{"compound": "Bi2NiUO8", "space_group": "Cmmm", "method": "r2SCAN+U", "Ni-site μ_spin magnitude (incl. SOC) [μ_B]": 1.70}
{"compound": "tetragonal Sc4RhIn3", "space_group": "P4/mmm", "method": "r2SCAN", "In 5p electron count per atom (filled states)": 2.5, "barycentre of the filled part of the In 5p band referenced to the Fermi energy [eV]": -2.58}
{"compound": "orthorhombic KAgF3", "space_group": "Pnma", "method": "r2SCAN+rVV10", "mean atomic volume [Å³/atom]": 15.5, "expt.": "volume 16.09 Å³/atom (293 K, diffraction)"}
{"compound": "rhombohedral NiAuS2", "space_group": "R-3m", "method": "r2SCAN", "unscreened Drude ħω_p [eV]": 2.43, "unscreened plasma energy (minimum over polarisation directions) [eV]": 1.05, "energy of the lowest-lying plasmon [eV]": 19.49, "absorptance averaged over the solar spectrum in the opaque limit [%]": 59, "fraction of daylight transmitted by a 10-nm-thick film [%]": 38, "spectral width of the hyperbolic regime [eV]": 0.36}